First-principles data

| crystal | symmetry | functional | remark | result | measured |
|---|---|---|---|---|---|
| AlCaH$_5$ | No. 15 | DFT (PBE) | - | theoretical bandgap energy 3.2 eV | - |
| InAl$_3$P$_2$AsSb | No. 6 | PET-OMat-S+D3(BJ) (machine-learned potential) | - | speed of sound (longitudinal, polycrystalline) 5.374 km s⁻¹; S-wave velocity of the polycrystalline material 2.965 km s⁻¹; Debye temperature (elastic) 340.1 K | - |
| hexagonal LiO | P63/mmc | DFT (PBEsol) | without LO-TO splitting | ω$_{max}$(Γ) 829 cm^-1 | highest zone-centre phonon 790 cm⁻¹ (powder, Raman) |
| InCaTe$_2$ | No. 141 | r²SCAN+rVV10 | - | volumetric mass density 5.44 g/cm^3; energy relative to competing phases 79 meV per atom; cohesion energy 3.57 eV atom⁻¹; N(E$_F$) 0.23 per eV per atom | - |